Calculations on Au6InGe [Fmmm, No. 69] with r2SCAN yield a cell length a of 7.208 Å, a b-axis length of 7.283 Å, a length of lattice vector c of 11.25 Å, a volumetric mass density of 15.40 g/cm3 and an average nearest-neighbor distance ⟨dNN⟩ of 2.801 Å.

Calculations on Mg2CdZn4O7 [R3m, No. 160] (-3% uniaxial deformation along [0001]) with r2SCAN yield a cell length a of 3.291 Å, a length of lattice vector c of 54.98 Å, a volumetric mass density of 5.163 g/cm3, an average nearest-neighbor distance ⟨dNN⟩ of 1.967 Å, a distance from oxygen to the closest atom in its first coordination shell of 1.936 Å and a longest O–neighbour distance in the first coordination sphere of 2.196 Å.

With r2SCAN, we obtain for AgPN2 [I-42d, No. 122] (external pressure of 12 GPa) a cell length a of 4.782 Å, a length of lattice vector c of 7.313 Å, a volumetric mass density of 6.626 g/cm3, an average nearest-neighbor distance ⟨dNN⟩ of 1.801 Å, a distance from nitrogen to the closest atom in its first coordination shell of 1.622 Å and a longest N–neighbour distance in the first coordination sphere of 1.622 Å.

Calculations on CaIrO3 [Cmcm] with B3LYP yield a cell length a of 3.196 Å, a b-axis length of 9.974 Å and a length of lattice vector c of 7.299 Å. In the lab, it shows a = 3.147, b = 9.863, c = 7.299 Å (post-perovskite, Cmcm setting, quoted from earlier work, on the paper's own axes).

Calculations on praseodymium arsenide [Fm-3m, No. 225] with optB86b-vdW yield a cell length a of 6.044 Å. In the lab, it shows a = 6 Å (NaCl type (B1)).

With HSE06+D3, we obtain for RuN3O3Br [P63mc, No. 186] a cell length a of 7.354 Å, a length of lattice vector c of 6.547 Å, a volumetric mass density of 2.935 g/cm3 and an average nearest-neighbor distance ⟨dNN⟩ of 1.404 Å.

With HSE06, we obtain for rubidium replacing cesium (Rb_Cs) (next to 2 Cs and 8 I) in Cs3LaI6 [P42/m, No. 84] (sublattice concentration 1/12) a cell length a of 10.77 Å, a length of lattice vector c of 8.912 Å, an average bond length at the dopant site (10 nearest neighbors) of 4.028 Å and a relative change in volume per atom of -0.441 %.

With HSE06, we obtain for selenium replacing bromine (Se_Br) in Rb2TeBr4I2 [I4/m, No. 87] (sublattice concentration 1/20) a cell length a of 8.010 Å, an avg. dopant–NN distance of 2.579 Å and a relative change in volume per atom of 0.128 %.

With MS2, we obtain for cubic RbBH4 [F-43m] a cell length a of 6.915 Å.

With r2SCAN, we obtain for BaIr2Cu [R3m, No. 160] (-1.2% biaxial strain parallel to (0001)) a cell length a of 4.307 Å, a length of lattice vector c of 16.64 Å, a volumetric mass density of 10.90 g/cm3, an average nearest-neighbor distance ⟨dNN⟩ of 2.650 Å, a distance from iridium to the closest atom in its first coordination shell of 2.492 Å and a longest Ir–neighbour distance in the first coordination sphere of 2.569 Å.

With HSE06, we obtain for bismuth niobate [Cmc21, No. 36] (-1.5% biaxial strain parallel to (001)) a cell length a of 3.834 Å, a b-axis length of 14.92 Å, a length of lattice vector c of 5.734 Å, a volumetric mass density of 7.408 g/cm3, an average nearest-neighbor distance ⟨dNN⟩ of 1.994 Å and a distance from oxygen to the closest atom in its first coordination shell of 1.827 Å. When unstrained BiNbO4 (phase not stated) is measured, the density is 7.297 g/cm³ (from XRD lattice parameters).

With r2SCAN, we obtain for Ir2CuAl4 [R-3m, No. 166] a cell length a of 4.212 Å, a length of lattice vector c of 19.96 Å, a volumetric mass density of 9.027 g/cm3 and an average nearest-neighbor distance ⟨dNN⟩ of 2.503 Å.

Calculations on Sb2Se2Te [R-3m, No. 166] with rev-vdW-DF2 yield a cell length a of 4.158 Å, a length of lattice vector c of 28.99 Å, a volumetric mass density of 6.073 g/cm3, an average nearest-neighbor distance ⟨dNN⟩ of 2.905 Å, a distance from antimony to the closest atom in its first coordination shell of 2.839 Å and a longest Sb–neighbour distance in the first coordination sphere of 3.169 Å. Experiment gives it a = 4.105 Å (tetradymite type).

Calculations on claudetite (arsenic(III) oxide) [P21/c, No. 14] with HSE06+D3 yield a cell length a of 4.506 Å, a b-axis length of 12.846 Å, a length of lattice vector c of 6.659 Å and a β angle of 127.71 degrees. When it is measured, a = 4.546, b = 13.001 Å (X-ray diffraction, on the paper's own axes).

Calculations on In3AlBi4 [Pm, No. 6] with r2SCAN yield a cell length a of 7.732 Å, a b-axis length of 4.693 Å, a length of lattice vector c of 8.130 Å, a volumetric mass density of 6.795 g/cm3, an average nearest-neighbor distance ⟨dNN⟩ of 2.842 Å and a lattice angle β of the conventional cell of 90.01 degrees.

Calculations on IrCo2Al3 [P4/mmm, No. 123] with PBEsol yield a cell length a of 2.896 Å and a length of lattice vector c of 8.593 Å.

With r2SCAN, we obtain for In3Ag2Co2Sb3 [P3m1, No. 156] (external pressure of 8 GPa) a cell length a of 4.107 Å, a length of lattice vector c of 13.39 Å, a volumetric mass density of 8.860 g/cm3, an average nearest-neighbor distance ⟨dNN⟩ of 2.605 Å, a distance from silver to the closest atom in its first coordination shell of 2.602 Å and a longest Ag–neighbour distance in the first coordination sphere of 3.158 Å.

With r2SCAN, we obtain for Cr4AlGeC2 [P-6m2] a cell length a of 2.869 Å, a length of lattice vector c of 12.29 Å, a volumetric mass density of 6.285 g/cm3, an average nearest-neighbor distance ⟨dNN⟩ of 2.121 Å and a shortest interatomic distance of 1.950 Å.

Calculations on La2SSeH2 [P-3m1, No. 164] with r2SCAN yield a cell length a of 4.090 Å, a length of lattice vector c of 7.858 Å, a volumetric mass density of 5.702 g/cm3, an average nearest-neighbor distance ⟨dNN⟩ of 2.598 Å and an avg. distance from Se to its 12 NNs of 3.115 Å.

Calculations on bismuth replacing sulfur (Bi_S) (site 3 of 3) in dicopper tin trisulfide [Cc, No. 9] (sublattice concentration 1/18) with r2SCAN yield a cell length a of 6.715 Å, a b-axis length of 11.54 Å, a length of lattice vector c of 6.740 Å, an average bond length at the dopant site (4 nearest neighbors) of 2.654 Å and a relative change in volume per atom of 2.596 %.

Calculations on selenium replacing phosphorus (Se_P) (site 1 of 2) in In6P2As3Sb [C2, No. 5] (sublattice concentration 1/6) with r2SCAN yield a cell length a of 6.158 Å, a b-axis length of 18.40 Å, a length of lattice vector c of 6.151 Å, an average bond length at the dopant site (4 nearest neighbors) of 2.770 Å and a relative change in volume per atom of 1.699 %.

With HSE06, we obtain for HfZrMoTiO8 [P222, No. 16] (-0.8% uniaxial deformation along [010]) a cell length a of 4.928 Å, a b-axis length of 5.018 Å, a length of lattice vector c of 5.079 Å, a volumetric mass density of 7.158 g/cm3, an average nearest-neighbor distance ⟨dNN⟩ of 1.952 Å and a distance from oxygen to the closest atom in its first coordination shell of 1.864 Å.

Calculations on CuZrP2 [P4/nmm] (at 6 GPa) with r2SCAN yield a cell length a of 3.552 Å, a length of lattice vector c of 9.192 Å, a volumetric mass density of 6.207 g/cm3, an average nearest-neighbor distance ⟨dNN⟩ of 2.488 Å, a distance from copper to the closest atom in its first coordination shell of 2.379 Å and a longest Cu–neighbour distance in the first coordination sphere of 2.512 Å.

Calculations on C12A7 [I-4, No. 82] with HSE06 yield a cell length a of 12.010 Å and a length of lattice vector c of 11.910 Å.